At the PBEsol level, TiHfO$_{4}$ [I4$_{1}$/amd, #141] shows a mean atomic volume of 12.1 Å³/atom. At the PET-MAD-S 1.6+D3(BJ) (machine-learned potential) level, tetragonal HfSrO$_{3}$ [I4/mcm, #140] shows a mean atomic volume of 13.5 Å³/atom. At the PET-OMat-S (machine-learned potential) level, wurtzite InN [P63mc] (-0.8% biaxial strain in the (0001) plane) shows a mean atomic volume of 15.9 Å³/atom. When unstrained InN (P63mc) is measured, the volume is 15.39 Å³/atom (diffraction). According to HSE06, BeLi$_{2}$SbH [R3m, #160] has a mean atomic volume of 15.3 Å³/atom. According to CHGNet 0.3.0 (machine-learned potential), double perovskite IrLaBa$_{2}$O$_{6}$ [R-3, #148] has a mean atomic volume of 16.2 Å³/atom. At the r2SCAN+rVV10 level, PtLaH$_{4}$ [Immm, #71] shows a mean atomic volume of 11.3 Å³/atom. According to optB86b-vdW, BeNH [P4/nmm] has a mean atomic volume of 7.2 Å³/atom. At the r2SCAN+rVV10 level, Sn$_{3}$Th$_{3}$La$_{2}$B [P6$_{3}$/mcm, #193] shows a mean atomic volume of 28.9 Å³/atom. According to r2SCAN, TaZr$_{2}$CN$_{2}$ [P-3m1, #164] has a mean atomic volume of 11.8 Å³/atom. At the r2SCAN level, AlLiSeBr$_{2}$ [C222, #21] shows a mean atomic volume of 28.8 Å³/atom. At the r2SCAN+rVV10 level, Ge$_{3}$O$_{4}$F$_{4}$ [P2$_{1}$, #4] shows a mean atomic volume of 10.9 Å³/atom. At the LDA level, SnAs [I4mm] shows a mean atomic volume of 23.6 Å³/atom. At the PBE level, α-InCuSe$_{2}$ shows a mean atomic volume of 25.3 Å³/atom. Experiment gives it a volume of 24.30 Å³/atom (293 K, diffraction). According to rev-vdW-DF2, rhombohedral CsGeCl$_{3}$ [R3m, #160] has a mean atomic volume of 31.0 Å³/atom. At the r2SCAN level, RhRuZr$_{2}$Sb$_{2}$ [P-4m2, #115] shows a mean atomic volume of 20.9 Å³/atom. At the r2SCAN level, Ca2SeTe [R3m] shows a mean atomic volume of 39.7 Å³/atom.